[r²SCAN+rVV10] cubic CdSe(110)/tetragonal HgI2(001), lattice match 2: separation work = 0.155 J/m², minimum distance across the interface d_min = 3.69 Å, interface dipole barrier = 0.0839 eV
[DFT (r2SCAN)] GaSb (gallium antimonide): frequency of the highest optical mode at Γ in the computed cell = 223.3 cm-1
[DFT (r2SCAN)] Y-Rh-In compound YRh3In2 (P-3m1, #164): ratio of absorption cross-section to particle volume for a small sphere suspended in water at wavelengths of 400 to 700 nm = 16 μm²/μm³, ratio of absorption cross-section to particle volume for a small sphere suspended in water at wavelengths of 700 to 1350 nm = 5.6 μm²/μm³
[DFT (r2SCAN)] YAmN2 (R-3m): unscreened Drude plasma energy = 2.64 eV, minimum principal-axis bare plasma energy ħω_p,min = 1.77 eV, ħω of the lowest plasmon = 12.75 eV, opaque-surface solar absorptance α_sol = 66 %, daylight transmittance of a 10 nm film = 56 %, width of the photon-energy range with hyperbolic dispersion = 0.00 eV
[HSE06 + SOC] Ag2SiTe3 (Cc), holes: thermoelectric power (TEP) at 300 K with doping of 1e+18 per cubic centimetre = 407 uV/K, thermoelectric power (TEP) at 300 K with doping of 1e+19 per cubic centimetre = 228 uV/K, thermoelectric power (TEP) at 300 K with doping of 1e+20 per cubic centimetre = 105 uV/K, thermoelectric power (TEP) at 300 K with doping of 1e+21 per cubic centimetre = 45 uV/K
[DFT (r2SCAN)] NiSc2N2 (nickel scandium nitride) (I4/mmm, #139): unscreened Drude plasma energy = 2.45 eV, minimum principal-axis bare plasma energy ħω_p,min = 1.61 eV, ħω of the lowest plasmon = 12.59 eV, opaque-surface solar absorptance α_sol = 58 %, daylight transmittance of a 10 nm film = 54 %, width of the photon-energy range with hyperbolic dispersion = 0.00 eV
[Boltzmann equation in r²SCAN+U] Ca3Cu2O5 (Immm): relative contribution of phonon coherences to the lattice thermal conductivity at 300 K (BTE, r2SCAN+U) = 8.01 %, mean relative phonon linewidth at 300 K (r2SCAN+U) = 2.6 %
[r²SCAN shifted to the HSE06 gap] Rb2Li14Sn3O14 (rubidium lithium tin oxide) (Immm, #71): direct absorption onset at α = 1 μm⁻¹ = 5.30 eV, calculated absorption threshold measured from the band-gap energy = 0.16 eV, direct absorption onset at α = 10 μm⁻¹ = 5.86 eV, direct absorption coefficient at 589 nm = 0.00 per μm, ideal PCE at 0.5 μm absorber thickness (direct transitions only) = 0.0 %
[optB86b-vdW] GeSe (Pmc21, #26), no spin: cell volume per atom = 23.8 A^3/atom [experiment: GeSe (Pnma): volume = 22.91 Å³/atom (diffraction)]
[r²SCAN+rVV10] CaRuF6 (calcium ruthenium fluoride) (C2/m, #12): size of the Ru NMR quadrupolar coupling CQ = 242 MHz, highest Ru NQR frequency = 72.4 MHz
[r²SCAN+rVV10] YHfSnN3 (yttrium hafnium tin nitride) (P3m1, #156): D_calc = 7.56 g/cm³, energy above the convex hull of competing phases = 116 meV atom⁻¹, cohesion energy = 6.15 eV atom⁻¹
[GW (G0W0@HSE06)] PbSn2Be2Te5 (lead tin beryllium telluride) (I4mm, #107) (remark: doubtful): calculated bandgap energy = 0.18 eV
[DFT (r2SCAN)] Sr2Pt4AlGe3 (P-4m2): DOS at the Fermi level (SOC included) = 0.52 per eV per atom
[DFT (r2SCAN)] melt-quenched amorphous Si0.77N0.23:H (26 at.% H, density 2.455 g/cm³) (remark: a learned potential made the glass): static dielectric constant = 14.1
[DFT (r2SCAN)] La3Ru2Cu (P4/mmm): unscreened Drude plasma energy = 3.76 eV, minimum principal-axis bare plasma energy ħω_p,min = 3.40 eV, ħω of the lowest plasmon = 11.03 eV, opaque-surface solar absorptance α_sol = 40 %, daylight transmittance of a 10 nm film = 19 %, width of the photon-energy range with hyperbolic dispersion = 0.00 eV
[DFT (r2SCAN)] InRuO4 (indium ruthenium oxide) (P21/c, #14), at 300 K: a-axis lattice thermal conductivity = 12 W/m·K, lattice contribution to the b-axis thermal conductivity = 10 W/m·K, κL along c = 12 W/m·K